DFT results

When Zr3O (R-3c) is measured, the volume is 17.83 Å³/atom (diffraction). Zr3O (R32) was studied in r²SCAN, where its ΔVZP/V_static equals 0.44 % of volume, its equilibrium volume at 300 K equals 18.12 Å³ per atom, its density at 300 K equals 6.64 g/cm³, its bulk modulus without zero-point or thermal effects equals 140 GPa, its volumetric elastic modulus at 0 K equals 138 GPa and its volumetric elastic modulus at 300 K equals 136 GPa.

Experiment gives C12H12S4 (P21/c) at ambient pressure a volume of 10.66 Å³/atom (296 K, diffraction). C12H12S4 (P2_1/c) (pressurized to 6 GPa) was studied in r2SCAN+D3(BJ), where its V/N equals 8.2 Å³ per atom.

Tellurium incorporated on the tungsten sublattice (TeW) in α-WO3 (P4/ncc) (substitution level 1/8) was studied in LDA (remark: doubtful: it includes the strain energy of another functional's geometry), where its substitutional energy equals 5.73 eV.

SrO2 (C2/c) (at T = 300 K) was studied in r²SCAN, where its cubic-to-harmonic force ratio in percent at classical thermal displacements equals 24, its Γ_4ph as a percentage of Γ_total for heat-carrying phonons equals 35 and its tunnelling contribution as a percentage of thermal conductivity equals 6.

Li2RhSi2 (R-3m) was studied in r²SCAN, where its lithium electric field gradient (Vzz) equals -0.08 ×10²¹ V/m², its quadrupole asymmetry parameter for lithium equals 0.00, its magnitude of the Li quadrupole coupling constant equals 0.079 MHz, its maximum lithium nuclear quadrupole resonance (NQR) frequency equals 0.040 MHz, its rhodium electric field gradient (Vzz) equals 2.30 ×10²¹ V/m² and its quadrupole asymmetry parameter for rhodium equals 0.00.

Within r2SCAN+U, NiRhO4 (I4_1md) is found to have a volume magnetization μ0M of 0.15 T and a Fermi-level spin polarization of 22 %.

Within r2SCAN+D3(BJ)-ATM, KScO2 (P63/mmc) is found to have a calculated band-gap energy of 4.30 eV.

Within r2SCAN+D3(BJ), Tl3GaO4Cl4 (Fmm2) is found to have a harmonic average of the effective mass of holes over crystal directions of 1.882 m₀, a highest zone-center phonon frequency of the computed cell of 628.4 1/cm and an alloy formation enthalpy from the Pmmn parent compounds TlOCl and GaOCl of 25.45 meV/atom.

Within r²SCAN, Rh2Cu (C2/m) is found to have a copper electric field gradient (Vzz) of 0.59 ×10²¹ V/m², a quadrupole asymmetry parameter for copper of 0.18, a magnitude of the Cu quadrupole coupling constant of 3.15 MHz and a maximum copper nuclear quadrupole resonance (NQR) frequency of 1.58 MHz.

CaSc2Pd3 (P4/mmm) was studied in r²SCAN, where its ħω_max equals 33 meV.

Within HSE12s, LaHfSbO6 (P312) is found to have a calculated min. direct gap of 5.542 eV.

The (111) surface of TmNi4In (F-43m) (ending in half a plane of In over Ni) was studied in r²SCAN, where its electron work function equals 4.05 eV.

YSc2N3 (Immm) was studied in r2SCAN with spin–orbit coupling, where its valence-band spin splitting Δv equals 0.00 meV, its coefficient α of the SOC-induced valence-band spin splitting equals 0.00 eV Å, its SOC-induced conduction-band spin splitting equals 0.00 meV and its CB spin-splitting coefficient α equals 0.00 eV Å.

YAl2Sn2 (Cmcm) was studied in r²SCAN, where its Y-4d N(EF) per eV per Y atom equals 0.49, its Al-3p N(EF) per eV per Al atom equals 0.19, its Sn-5s N(EF) per eV per Sn atom equals 0.067 and its Sn-5p N(EF) per eV per Sn atom equals 0.37.

CaTiPd6 (P4/mmm) was studied in r²SCAN, where its ρλ along the worst axis equals 16.1 ×10⁻¹⁶ Ω m².

Mo5O12F3 (P1) was studied in HSE06, where its calculated band-gap energy equals 0.24 eV.

Within r²SCAN, Sc2CuAg3 (P4mm) is found to have a C_abs/V of a small sphere in water (400–700 nm) of 19 μm²/μm³ and a C_abs/V of a small sphere in water (700–1350 nm) of 7.1 μm²/μm³.

TaAsO5 (P4/nmm) was studied in DSH, where its calculated min. direct gap equals 7.423 eV.

As measured, PbSnO3 (Fd-3m) has a band gap of 2.8 eV (powder, UV-vis diffuse reflectance). Within DD-r2SCANH, PbSnO3 (Pnma) is found to have a calculated min. direct gap of 3.557 eV.

Within r2SCAN+rVV10, the trigonal ZrTe2(0001)/monoclinic MoTe2(001) interface is found to have a work of separation (WoS) of 0.30 J/m², a shortest nearest-neighbour distance across the interface of 3.80 Å and a work function difference (ZrTe2 minus MoTe2) of 0.24 eV.

Within r2SCAN+U, NbV2O6 (Pca2_1) (remark: the magnetic order is undecided) is found to have a magnetic moment of 0.00 μ_B/atom.

Within r²SCAN, Fe2Co (P-3m1) is found to have a Fe–Co nearest-neighbor distance of 2.45 Å and a closest Fe–Fe contact distance of 2.45 Å.

Within r²SCAN, Ca2Pd12Si7 (P-3) is found to have a calcium electric field gradient (Vzz) of -0.59 ×10²¹ V/m², a quadrupole asymmetry parameter for calcium of 0.00, a magnitude of the Ca quadrupole coupling constant of 0.585 MHz and a maximum calcium nuclear quadrupole resonance (NQR) frequency of 0.125 MHz.

Experimentally, C2HgN2S2 (C2/m) has a formation enthalpy of 48 kcal/mol (thiocyanate, single crystal). C2HgN2S2 (C2/m) was studied in r2SCAN+D3(BJ), where its formation energy per atom equals 0.21 eV/atom.

the cubic ScRh3(111)/trigonal SrMg2Bi2(0001) interface was studied in r2SCAN+rVV10 (remark: this method failed a lab check: work of separation), where its work of separation (WoS) equals 1.95 J/m².

Within r²SCAN, the 119Sn Mössbauer spectrum of Ta2Pd9Sn (P4/mmm) is found to have a δ(Sn) relative to CaSnO3 or SnO2 of 1.59 mm/s, a ΔEQ(Sn) of 0.25 mm/s, a tin electric field gradient (Vzz) of -3.01 ×10²¹ V/m² and a quadrupole asymmetry parameter for tin of 0.00.

Within r2SCAN+rVV10, AgHg2AlSe4 (I-42m) is found to have a V/N of 26.6 Å³ per atom.

P on Se's site in As2Se3 (P-1) (site 2i at 0.23 0.38 0.24) was studied in r2SCAN+rVV10 with HSE06 band edges, where its 0–0 transition energy for electron capture starting from charge state 0 equals 1.05 eV, its Franck–Condon relaxation energy on electron trapping by the 0 charge state equals 0.41 eV, its average phonon energy for electron capture in charge state 0 equals 15 meV, its Huang–Rhys factor (lower bound) for electron capture in the 0 charge state equals 27.7, its classical NMP barrier (e⁻ capture, initial charge state 0) equals 0.25 eV and its PL peak position for radiative electron capture by the 0 charge state equals 0.64 eV.

Within r²SCAN, Nb5Ga2Al (I4/mcm) is found to have a Re εr at 633 nm wavelength of 5.5 and an imaginary dielectric function ε2(633 nm) of 21.

antiperovskite Ti3InC was studied in r²SCAN, where its energy below which phonons contribute half of the electrical resistivity at 77 K equals 14 meV.

Within r²SCAN, Ni2RhPt (I-4m2) is found to have a ħω_p of 4.70 eV, an rms Fermi velocity ⟨v_F²⟩^(1/2) of 3.45 ×10⁵ m/s, a resistivity–mean free path product (ρλ) of 9.06 ×10⁻¹⁶ Ω m², a lowest free-carrier plasma energy of 4.01 eV, a maximum Drude plasma frequency of 5.01 eV and a best-axis ρλ of 8.06 ×10⁻¹⁶ Ω m².

Electrons in Rb3VO(CO3)(O2)2 (Cm) was studied in r2SCAN with spin–orbit coupling (remark: The electrons are so heavy that they may hop rather than move in bands, which the calculation assumes), where its absolute Seebeck coefficient S(T = 600 K) at doping level N = 1e+18 cm⁻³ equals -765 μV/K, its absolute Seebeck coefficient S(T = 600 K) at doping level N = 1e+19 cm⁻³ equals -567 μV/K, its absolute Seebeck coefficient S(T = 600 K) at doping level N = 1e+20 cm⁻³ equals -368 μV/K and its absolute Seebeck coefficient S(T = 600 K) at doping level N = 1e+21 cm⁻³ equals -164 μV/K.